Formula & Space group & System & Theory & Calculated band gap [eV] & experiment \\
\hline
Fe$_{8}$C & I4/mmm, tetragonal & - & r2SCAN & 0.00 & - \\
Ga$_{3}$AlPAs$_{3}$ & Pmm2, orthorhombic & - & revM06 & 3.28 & - \\
tellurium tetraiodide & I4$_{1}$/amd, tetragonal & r2SCAN+rVV10 optimized structure & HISS & 2.46 & - \\
RbZnP(11$\bar{2}$0) surface & P6$_{3}$/mmc, hexagonal & film thickness 4.1 Å & HSE06 & 1.80 & - \\
SiO2 & I-4m2 & - & PBE0 & 8.24 & SiO2 (quartz, P3121): band gap = 9.0 eV (approximate) \\
TiMoCN & P-3m1 & - & PBEsol & 0.00 & - \\
NiRhSe$_{6}$ & P$\bar{1}$, triclinic & - & r2SCAN & 0.31 & - \\
Li$_{2}$C$_{2}$O$_{4}$·10H$_{2}$O & P$\bar{1}$, triclinic & - & HSE06 & 5.34 & - \\
Al$_{3}$InN$_{2}$PAs & P1, triclinic & - & HSE06 & 1.98 & - \\
Na2Ta4O11 & R-3c & - & HSE06 & 5.07 & band gap = 4.3 eV (powder) \\
Bi$_{2}$GeTeO$_{8}$ & P$\bar{1}$, triclinic & - & r2SCAN & 3.16 & - \\
Ag$_{3}$TiF$_{7}$ & R3m, rhombohedral & [11$\bar{2}$0] axis strained by +2%, remaining dimensions unchanged & HSE12s & 3.83 & - \\
Mg4SnZnO6 & C2/m & - & HSE06 & 1.61 & - \\
CaSb$_{2}$Te$_{4}$ & R$\bar{3}$m, rhombohedral & - & HSE06 & 0.87 & - \\
Ba$_{2}$CaF$_{8}$ & C2/m, monoclinic & - & HSE06 & 0.00 & - \\
K$_{2}$Li$_{2}$ThSe$_{4}$ & C2/m, monoclinic & - & HSE06 & 2.94 & - \\
V3O5 & P-1 & - & r²SCAN+U & 0.50 & V3O5 (monoclinic, low-temperature, P2/c): optical gap = 0.62 eV (below the 430 K transition, optical data) \\
CaAg$_{6}$Cl$_{8}$ & P$\bar{3}$, trigonal & - & r²SCAN+rVV10 & 2.24 & - \\
KPuSe4 & P4/nbm & - & HSE06 & 1.74 & - \\
NbNiAl & F$\bar{4}$3m, cubic & - & r2SCAN & 0.11 & - \\
C$_{18}$H$_{16}$Br$_{2}$N$_{4}$ & P2$_{1}$/c, monoclinic & - & HSE06 & 2.53 & - \\
La$_{4}$Ag$_{2}$O & I4/mmm, tetragonal & same cell size and shape as La$_{4}$Cu$_{2}$O & HSE06 & 0.00 & - \\
MgAu$_{2}$O$_{4}$ & I4$_{1}$/a, tetragonal & - & r2SCAN & 1.86 & - \\
Cu6BC5N2 & P3m1 & - & HSE06 & 0.00 & - \\